Formula & Space group & System & Functional & Remark & Result & lab value \\
\hline
S3SeZn4 & R3m, rhombohedral & S self-interstitial & r2SCAN with HSE06 band edges & - & donor level (0/+) above Ev 0.19 eV; donor level (0/+) below Ec 2.53 eV; transition level (2-/0) above Ev 2.71 eV; transition level (2-/0) below Ec 0.01 eV & - \\
Ga3PSe3 & Pmn21 & - & r2SCAN & - & bulk modulus B0 45 GPa & - \\
Ba2F2O9Ti4 & C2/m, monoclinic & F-site S & HSE06 & further charges may be stable & transition level (+/3+) above Ev 2.55 eV; transition level (+/3+) below Ec 1.56 eV; transition level (-/+) above Ev 2.79 eV; transition level (-/+) below Ec 1.33 eV & - \\
As4GeHg2Sn & I-4, tetragonal & - & r2SCAN+rVV10 & - & mass density 6.98 g/cm3; decomposition energy ΔEd (compound minus competing phases) 38 meV/atom; cohesive energy (E_coh) 2.67 eV atom⁻¹; total DOS at the Fermi energy 0.00 per eV per atom & - \\
Ba2GeP2 & P21/c & - & r2SCAN+rVV10 & without LO-TO splitting & highest-frequency Γ mode without LO–TO splitting 368 cm⁻¹ & - \\
Al2Co3Nb & P4/mmm, tetragonal & - & SevenNet-0 (machine-learned potential) & - & lowest zone-center optical phonon frequency (negative if imaginary) 76.78 cm⁻¹ & - \\
monolayer SnSe2 on Nb2CS2 & - & - & r2SCAN+rVV10 with HSE06 band edges & this method failed a lab check: a barrier's change between two contacts, against spectra & electron Schottky barrier 0.631 eV; hole Schottky barrier 0.804 eV & - \\
Mg2OSc6 & Fm-3m, cubic & - & MACE-MPA-0 (machine-learned potential) & without LO-TO splitting & highest-frequency Γ mode without LO–TO splitting 331 cm⁻¹ & - \\
CuSScSe2Sr & Cmcm, orthorhombic & hole-type charge carriers & HSE06 + SOC & - & (PF/τ)_max (300 K, abs(S) ≥ 100 μV/K) 4.3 ×10¹⁰ W/(m K² s); (PF/τ)_max (600 K, abs(S) ≥ 100 μV/K) 17 ×10¹⁰ W/(m K² s) & - \\
AlC3NSi3 & P3m1, trigonal & - & r2SCAN & - & net magnetic moment μ 0.0 μB per atom & - \\
Co5Cr & P4/mmm, tetragonal & - & MACE-MPA-0 (machine-learned potential) & - & C44 141.9 GPa; VRH Poisson's ratio 0.292; longitudinal acoustic velocity (polycrystalline average) 6.260 km/s; transverse acoustic velocity vT in polycrystalline form 3.395 km/s; Debye temperature from elastic constants 509.8 K & - \\
BaPdTeO6 & P312 & Pd on Te's site & r2SCAN with HSE06 band edges & - & unpaired electron count at charge +1 1; unpaired electron count at charge 0 2; unpaired electron count at charge -1 1; unpaired electron count at charge -2 0.00 & - \\
N2PU2 & P-3m1, trigonal & P-site Sb, 1 in 6 & PBEsol & - & substitutional energy 1.9 eV & - \\
Cu2MgSe4Si & I-42m, tetragonal & - & r2SCAN & signs depend on the cell's orientation & ionic contribution to the Pockels coefficient r41 0.32 pm/V; ionic contribution to the Pockels coefficient r63 -0.20 pm/V & - \\
TiSnS4 & C2/m & - & r2SCAN+rVV10 & - & elastic stiffness constant C46 -15.1 GPa & - \\
FeMn5O12 & C2/m, monoclinic & - & r2SCAN+U+rVV10 & - & pressure derivative of the band gap -6.9 meV/GPa; computed change in band gap per unit volumetric strain 0.30 eV; log-log slope of magnetic moment versus volume 0.11; bulk modulus −V(∂P/∂V) 44.3 GPa & - \\
Cl2FKSn & P21/m, monoclinic & - & HSE06 & - & computed smallest direct gap 4.26 eV; computed SOC-corrected band gap 3.93 eV; computed direct band gap with SOC 4.23 eV & - \\
Ca4Ni4Si3Ge & R3 & +4.5% biaxial strain in the (0001) plane & HSE06 & - & computed bandgap 0.0 eV & - \\
(01-1)-oriented Cu2Na2O11Si4 surface & P-1, triclinic & top layer Cu, then NaO, from the bulk band edges & r2SCAN & - & CBM depth below vacuum 4.0 eV & - \\
CdZn4Se4S & Imm2 & interstitial H, in the growth that favours it most & r2SCAN with HSE06 band edges & - & E_form (EF at midgap) 1.73 eV & - \\
Nb0.25Y0.75B2 & P6/mmm, hexagonal & random solid solution & r2SCAN & - & mean separation between nearest-neighbor niobium and boron atoms 2.60 Å; mean separation between nearest-neighbor yttrium and boron atoms 2.65 Å & - \\
Ac3K3PuSe8 & R-3m, rhombohedral & - & r2SCAN+rVV10 & - & principal component of the electric field gradient at the potassium site -0.85 ×10²¹ V/m²; K-site field-gradient asymmetry parameter 0.51; magnitude of the K quadrupole coupling constant 1.23 MHz; highest zero-field quadrupole resonance frequency of the K nuclei 0.643 MHz; principal component of the electric field gradient at the actinium site 15.5 ×10²¹ V/m²; Ac-site field-gradient asymmetry parameter 0.35 & - \\
orthorhombic antiperovskite Ca3GeO & Pnma, orthorhombic & n-type conduction & r2SCAN + SOC & The undoped crystal's own electrons and holes change the coefficient by 10 μV/K or more up to 10¹⁸ per cm³ at 600 K and up to 10¹⁹ at 900 K, and the second set's often at heavier doping and lower temperature too. Those values hang on the gap, and on giving electrons and holes the same relaxation time. r2SCAN usually makes a gap too narrow. HSE06 gives these bands a gap of 0.65 eV & maximum PF/τ at 600 K 13 ×10¹⁰ W/(m K² s); maximum PF/τ at 900 K 22 ×10¹⁰ W/(m K² s) & - \\
Pu2C3-type dithorium tricarbide & - & - & r2SCAN & - & principal component of the electric field gradient at the thorium site -26.3 ×10²¹ V/m²; Th-site field-gradient asymmetry parameter 0.00; magnitude of the Th quadrupole coupling constant 1981 MHz; highest zero-field quadrupole resonance frequency of the Th nuclei 594 MHz; principal component of the electric field gradient at the carbon site 2.06 ×10²¹ V/m²; C-site field-gradient asymmetry parameter 0.91 & - \\
tetragonal BaTiO3(100) deposited on rhombohedral NaInS2(10-14) & - & - & r2SCAN+rVV10 & - & shortest film–substrate distance 2.44 Å & - \\
FeO24P6Ta3 & R3, rhombohedral & - & r2SCAN+U & - & computed bandgap 3.4 eV & - \\
FrLiPo & P4/nmm & - & r2SCAN+rVV10 shifted to the HSE06 gap & - & computed absorption onset relative to the band gap 0.15 eV; direct absorption edge (α = 10 μm⁻¹) 2.95 eV; absorption coefficient at 589 nm from direct transitions 1.6 per μm; ideal solar cell efficiency for a 0.5 μm thick absorber with direct absorption only 19.8 % & - \\
AlBrPo & P21/c, monoclinic & at 300 K & r2SCAN+rVV10 & - & 3rd-order/2nd-order force ratio in percent for thermal displacements with classical statistics 18; Γ_4ph as a percentage of Γ_total for heat-carrying phonons 16; percent of lattice heat conduction due to interband phonon tunneling 6 & - \\
Mn6RuSn & P4/m, tetragonal & - & r2SCAN & - & computed bandgap 0.0 eV & - \\
potassium lutetium double tungstate (KLuW2O8) & C2/c, monoclinic & - & r2SCAN+rVV10 & - & cell volume per atom 13 A^3/atom & volume = 12.85 Å³/atom (293 K, diffraction) \\
Hf2O13Pb4Sb2 & Imm2, orthorhombic & - & r2SCAN shifted to the HSE06 gap & - & computed absorption onset relative to the band gap 1.08 eV; direct absorption edge (α = 10 μm⁻¹) 4.18 eV; absorption coefficient at 589 nm from direct transitions 0.00 per μm; ideal solar cell efficiency for a 0.5 μm thick absorber with direct absorption only 0.9 % & - \\
MgNpO6Ra2 & Fm-3m, cubic & - & r2SCAN+U & - & energy above the ground-state hull 0.0 meV/atom; mass density 8.84 g/cm3 & - \\